At the DFT-r2SCAN level, SnLi2S3 (C2/c) shows a cell volume per atom of 18.2 Å^3/atom. When it is measured, the volume is 18.06 Å³/atom (296 K, diffraction).
According to DFT-r2SCAN, PtY2Ge2 (C2/m) has a cell volume per atom of 20.9 Å^3/atom.
According to DFT-r2SCAN, YHf3Ir2 (Pmc21) has a cell volume per atom of 20.9 Å^3/atom.
According to r2SCAN+rVV10, InSbTe4 (P2/m) has a cell volume per atom of 31.0 Å^3/atom.
At the PET-OMat-S (machine-learned potential) level, Ti2Nb3Ru5 (P4/mmm) shows a cell volume per atom of 15.5 Å^3/atom.
At the r2SCAN+rVV10 level, ordered Ba1.5Ca0.5Pd (C2/m) shows a cell volume per atom of 41.1 Å^3/atom.
At the MS0 level, Al2GaBP4 (Pmm2) (at 3 GPa) shows a cell volume per atom of 17.6 Å^3/atom.
At the HSE06+D3 level, PdSeO3 (P21/m) shows a cell volume per atom of 14.8 Å^3/atom. Experimentally, it has a volume of 15.14 Å³/atom (193 K, diffraction).
According to DFT-PBEsol, AuPtBa2 (Amm2) has a cell volume per atom of 29.9 Å^3/atom.
According to r2SCAN+rVV10, Bi5In5La2 (C2/m) has a cell volume per atom of 30.4 Å^3/atom.
At the DFT (LDA) level, CdLiRbSe2 (I-4m2) shows a cell volume per atom of 24.7 Å^3/atom.
At the DFT-r2SCAN level, ZrNbV2Ge2 (P4mm) shows a cell volume per atom of 16.1 Å^3/atom.
At the MACE-MPA-0 (machine-learned potential) level, FeBi3O7 (C2221) (remark: not the ground state) shows a cell volume per atom of 14.3 Å^3/atom.
At the DFT-r2SCAN level, Zn3MgSr2Si4 (P-4m2) shows a cell volume per atom of 19.9 Å^3/atom.
According to r2SCAN+U, a disordered solid solution of LuNi0.75Rh0.25O3 (Pnma) has a cell volume per atom of 10.6 Å^3/atom.
According to DFT-HSE06, Ta2MoCo (P4/mmm) has a cell volume per atom of 15.3 Å^3/atom.